| Compound | Symmetry | Case | Method | Remark | Result | measured |
|---|---|---|---|---|---|---|
| Sr2Ru4Ge2AsP | Amm2 | - | PBEsol+DMFT | - | γel 10.59 mJ/(mol K²) | - |
| glassy TiO₂-Ta₂O₅-ZrO₂ (molar ratio 58.8:17.6:23.5) | - | - | r²SCAN+rVV10 | a learned potential made the glass | vibrational entropy at 300 K 2.21 k_B per atom; zero-point vibrational energy 73.0 meV per atom | - |
| ordered Hf₀.₇₅Zr₀.₂₅Al₂ | #160 | - | r2SCAN | - | formation energy relative to the convex hull 5 meV per atom; E_coh per atom 4.99 eV/atom; DOS at EF 0.22 per eV per atom; bare Sommerfeld coefficient 1.56 mJ/(mol K²); ρ_calc 6.77 g cm⁻³; energy of formation including the spin-orbit interaction -0.531 eV/atom | - |
| GaInPt₅ | #123 | - | r2SCAN | - | formation energy relative to the convex hull 66 meV per atom; E_coh per atom 5.24 eV/atom; DOS at EF 0.63 per eV per atom; bare Sommerfeld coefficient 10.36 mJ/(mol K²); ρ_calc 16.79 g cm⁻³; energy of formation including the spin-orbit interaction -0.393 eV/atom | - |
| In₃TiZr₄ | #139 | - | r2SCAN | - | formation energy relative to the convex hull 17 meV per atom; E_coh per atom 4.67 eV/atom; DOS at EF 0.81 per eV per atom; bare Sommerfeld coefficient 15.28 mJ/(mol K²); ρ_calc 7.27 g cm⁻³ | - |
| hexagonal Gd2O3 | P-3m1 | - | a learned potential, harmonic, on a structure that the potential relaxed and DFT didn't | - | upper-to-lower edge frequency ratio of the lowest phonon band gap (machine-learning potential, 1 if no gap) 1; zero-point energy from a machine-learned potential 53.5 meV per atom; vibrational contribution to the entropy at T = 298 K (ML potential) 120.5 J/(mol K) | Gd2O3 (cubic, Ia-3): standard entropy 36 cal/(mol K) (298 K) |
| α-cadmium sulfate (CdSO4) | - | at 8 GPa | r2SCAN | - | lowest Γ-point phonon frequency excluding acoustic modes (imaginary reported as negative) 65.83 cm^-1; isotropically averaged linear thermal expansion coefficient (TEC) at 300 K 6.985 ×10⁻⁶ K⁻¹; Grüneisen coefficient at a temperature of 300 K 1.046; constant-pressure heat capacity (Cp) at 300 K 98.70 J/(mol K); S(298.15 K) 114.06 J/(mol K) | CdSO4 (Pmn21) at ambient pressure: heat capacity 99.6 J/(mol K) (298.15 K, calorimetry); CdSO4 (orthorhombic, Pmn21) at ambient pressure: standard entropy 123 J/(mol K) (298 K) |
| Sr2Ag6P5 | I4/mmm | - | r2SCAN | - | formation energy relative to the convex hull 81 meV per atom; E_coh per atom 3.29 eV/atom; DOS at EF 0.19 per eV per atom; bare Sommerfeld coefficient 5.7 mJ/(mol K²); ρ_calc 6.32 g cm⁻³ | - |
| BaSbBr | #11 | - | r²SCAN+rVV10 | - | vib. entropy (50 K) 24.6 J/(mol K); vib. entropy (100 K) 62.4 J/(mol K); vib. entropy (200 K) 110.1 J/(mol K); vib. entropy (298 K) 139.2 J/(mol K); vib. entropy (600 K) 191.1 J/(mol K); vib. entropy (1000 K) 229.2 J/(mol K) | - |
| Ba2AgZnSn2 | P-6m2 | - | r2SCAN | - | formation energy relative to the convex hull 24 meV per atom; E_coh per atom 3.07 eV/atom; DOS at EF 0.39 per eV per atom; bare Sommerfeld coefficient 5.52 mJ/(mol K²); ρ_calc 5.84 g cm⁻³; energy of formation including the spin-orbit interaction -0.588 eV/atom | - |
| SnFeMnTa | #216 | - | r2SCAN | - | CV at 50 K 25.2 J/(mol K); CV at 100 K 62.4 J/(mol K); CV at 200 K 87.6 J/(mol K); CV at 298 K 94.0 J/(mol K); CV at 600 K 98.4 J/(mol K); CV at 1000 K 99.2 J/(mol K) | - |
| InSn3Bi | Pnma | - | r²SCAN+rVV10 | - | formation energy relative to the convex hull 142 meV per atom; E_coh per atom 2.99 eV/atom; DOS at EF 0.50 per eV per atom; bare Sommerfeld coefficient 5.85 mJ/(mol K²); ρ_calc 7.83 g cm⁻³; energy of formation including the spin-orbit interaction 0.127 eV/atom | - |
| CuMg₄Y₅ | #123 | - | r2SCAN | - | formation energy relative to the convex hull 21 meV per atom; E_coh per atom 3.25 eV/atom; DOS at EF 0.75 per eV per atom; bare Sommerfeld coefficient 17.7 mJ/(mol K²); ρ_calc 3.84 g cm⁻³ | - |
| MnYGe₂ | #65 | - | r2SCAN | - | formation energy relative to the convex hull 34 meV per atom; E_coh per atom 4.37 eV/atom; DOS at EF 0.39 per eV per atom; bare Sommerfeld coefficient 3.68 mJ/(mol K²); ρ_calc 6.30 g cm⁻³ | - |
| ZnRuNb₆ | #200 | - | r2SCAN | - | formation energy relative to the convex hull 12 meV per atom; E_coh per atom 5.96 eV/atom; DOS at EF 0.56 per eV per atom; bare Sommerfeld coefficient 10.56 mJ/(mol K²); ρ_calc 8.84 g cm⁻³ | - |
| β-tin (Sn) | - | - | r2SCAN | - | vib. entropy (50 K) 10.9 J/(mol K); vib. entropy (100 K) 24.2 J/(mol K); vib. entropy (200 K) 40.2 J/(mol K); vib. entropy (298 K) 50.0 J/(mol K); vib. entropy (600 K) 67.3 J/(mol K); vib. entropy (1000 K) 80.0 J/(mol K) | standard entropy 51.55 J/(mol K) (298 K) |